{"compound": "GaAmTeO6", "space_group": "P-31c", "method": "HSE06", "calculated band gap [eV]": 3.21}
{"compound": "In2AlSb3", "space_group": "Pmmn", "system": "(001) surface, 10.5 Å film", "method": "HISS", "calculated band gap [eV]": 0.00}
{"compound": "SrLaO4", "space_group": "Cm", "method": "LDA", "calculated band gap [eV]": 0.00}
{"compound": "In3Ga2As2Sb3", "space_group": "R3m", "system": "(11-20) surface, 8.8 Å film", "method": "HSE06", "calculated band gap [eV]": 1.34}
{"compound": "ZrTiAgCu", "space_group": "P4mm", "method": "LDA", "calculated band gap [eV]": 0.00}
{"compound": "tetragonal SrHfO3", "space_group": "I4/mcm", "experimental value": "SrHfO3 (cubic perovskite, Pm-3m): band gap = 6.1 eV", "method": "HSE06", "calculated band gap [eV]": 5.72}
{"compound": "ZrTiPt2Sn2", "space_group": "Pm", "method": "HSE06", "calculated band gap [eV]": 1.29}
{"compound": "NiO2F2", "space_group": "P-1", "method": "HSE06", "calculated band gap [eV]": 2.17}
{"compound": "La6YAg2", "space_group": "C2/m", "method": "r²SCAN", "calculated band gap [eV]": 0.00}
{"compound": "NaGeSb", "space_group": "P63mc", "system": "+2% equibiaxial strain in (0001), other strain components zero", "method": "LDA", "calculated band gap [eV]": 0.00}
{"compound": "Sr5CaCd4", "space_group": "P4/mmm", "system": "+2% biaxial strain parallel to (001)", "method": "r²SCAN", "calculated band gap [eV]": 0.00}
{"compound": "Pb2SeTe", "space_group": "Pmn21", "experimental value": "PbSe0.5Te0.5 (alloy, Fm-3m): band gap = 0.3 eV (300 K, optical gap)", "method": "GW (G0W0@r2SCAN)", "calculated band gap [eV]": 0.98}
{"compound": "NaSr2RuO6", "space_group": "P21/c", "method": "HSE06", "calculated band gap [eV]": 1.06}
{"compound": "K2CuPdF6", "space_group": "I4/mmm", "method": "HSE06", "calculated band gap [eV]": 3.27}
{"compound": "Rb2KNpS4", "space_group": "P2/m", "method": "HSE06", "calculated band gap [eV]": 1.54}
{"compound": "KNaCdTe2", "space_group": "I-4m2", "system": "keeping the KNaHgTe2 lattice", "method": "HSE06", "calculated band gap [eV]": 1.74}
{"compound": "Cs3NaAu2AsP", "space_group": "Pm", "method": "PBEsol0", "calculated band gap [eV]": 1.47}
{"compound": "Cs2NaInBi2", "space_group": "Ibam", "method": "HSE06", "calculated band gap [eV]": 0.78}
{"compound": "Na2Nb2MoS6", "space_group": "R32", "method": "r²SCAN", "calculated band gap [eV]": 1.16}
{"compound": "Y5CoTe4", "space_group": "I4/m", "method": "HSE06", "calculated band gap [eV]": 0.49}
{"compound": "Zr5Ga3", "system": "(101) film, about 7 Å thick, with Al for the outermost Ga", "method": "r²SCAN", "calculated band gap [eV]": 0.00}
{"compound": "NaLi2LaBi2", "space_group": "P-3m1", "method": "HSE06", "calculated band gap [eV]": 0.45}
{"compound": "In2SiS", "space_group": "I-42d", "method": "HSE06+D3", "calculated band gap [eV]": 1.42}
{"compound": "half-Heusler TiPtGe", "space_group": "F-43m", "system": "+1% [001] uniaxial strain", "method": "DSH", "calculated band gap [eV]": 1.33}
{"compound": "Ca3GeCl3", "space_group": "Pm-3m", "method": "PBEsol", "calculated band gap [eV]": 0.00}
{"compound": "BaSrSn", "space_group": "Pnma", "method": "HSE06", "calculated band gap [eV]": 0.46}
{"compound": "IrCo4Al5", "space_group": "P4/mmm", "system": "(1 1 0)-oriented surface, 8.1 Å thick film", "method": "PBEsol", "calculated band gap [eV]": 0.00}
{"compound": "Ba3La4O9", "space_group": "R3", "method": "r²SCAN", "calculated band gap [eV]": 3.33}
{"compound": "CuSbSe", "space_group": "Pmn21", "method": "rev-vdW-DF2", "calculated band gap [eV]": 0.00}
{"compound": "In0.5Ga0.5Se", "space_group": "R3m", "system": "random alloy", "method": "HSE06", "calculated band gap [eV]": 1.43}
{"compound": "rock-salt BaO", "space_group": "Fm-3m", "experimental value": "band gap = 3.98 eV (NaCl structure, 2 K, direct, at X)", "method": "HSE06", "calculated band gap [eV]": 3.27}
{"compound": "TeAsCl", "space_group": "P3m1", "method": "DD-PBE0", "calculated band gap [eV]": 1.57}